First-principles data

| formula | symmetry | case | functional | volume per atom [Å³/atom] | measured |
|---|---|---|---|---|---|
| Al3 Cr1 | C2/m | - | r²SCAN | 14.8 | - |
| AuPS4 | P-1 | - | r²SCAN+rVV10 | 25.5 | volume = 26.50 Å³/atom (diffraction) |
| Ba4Au2AsP | P2/m | - | HSE06 | 38.3 | - |
| BaCm(CO3)2F | R-3m | - | r²SCAN | 12.6 | - |
| low-temperature LaIr2Si2 | - | - | r²SCAN | 17.7 | volume = 17.18 Å³/atom (diffraction) |
| stannite-type CuMn2InSe4 | I-42m | -0.5% [110] uniaxial strain | MACE-MPA-0 (machine-learned potential) | 25.6 | - |
| Fr2LiTlBr6 | Fm-3m | - | r²SCAN+rVV10 | 33.1 | - |
| alpha-AgGaO2 | R-3m | +1.6% uniaxial strain along [0001] | LDA | 11.6 | unstrained AgGaO2 (Pna21): volume = 13.59 Å³/atom (293 K, diffraction) |
| Cd1 Mg3 Se9 Zn5 | P31m | - | PET-MAD-S 1.6 (machine-learned potential) | 24.5 | - |
| MgHfRh4Zn2 | P4/mmm | - | MACE-MPA-0 (machine-learned potential) | 14.9 | - |
| Ir1 Ti3 | P4/mmm | - | HSE06 | 15.4 | Ir1 Ti3 (Pm-3n): volume = 15.71 Å³/atom (diffraction) |
| Cl3 Li1 Pb1 | Pm | - | optB86b-vdW | 27.1 | - |
| La2 Si1 Zn5 | Cmcm | - | r²SCAN | 20.2 | - |
| As2 Ni5 Sn1 | Immm | - | r²SCAN+rVV10 | 13.2 | - |
| Ge1 O4 Ti1 | P2_1/c | - | r²SCAN | 9.9 | - |
| Al2 Ir1 Rh1 | Fm-3m | - | MACE-MPA-0 (machine-learned potential) | 13.6 | - |
| Mo1 S4 Ta1 | P-6m2 | -1.5% [0001] uniaxial strain | r²SCAN+rVV10 | 18.6 | - |
| Al2 Au1 Pd1 Sr1 | P4/nmm | - | r²SCAN | 20.8 | - |
| Ir1 Sn2 | P4_2/mnm | - | HSE12 | 24.4 | Ir1 Sn2 (Fm-3m): volume = 21.22 Å³/atom (diffraction) |
| 2H-BaNiO3 | P63/mmc | -2% biaxial strain in the (0001) plane | PBEsol | 12.5 | unstrained BaNiO3 (P63/mmc): volume = 13.20 Å³/atom (diffraction) |
| Cl1 H1 Mn1 O1 | Pnma | - | r²SCAN+U+rVV10 | 14.1 | - |
| A-type Y2O3 | - | - | MACE-MPA-0+D3(BJ) (machine-learned potential) | 13.6 | Y2O3 (Ia-3): volume = 14.87 Å³/atom (diffraction) |
| Pd3 W1 | I4/mmm | under 5 GPa pressure | WC | 14.4 | - |
| As1 Ba1 Sr1 | F-43m | - | r²SCAN+rVV10 | 36.8 | - |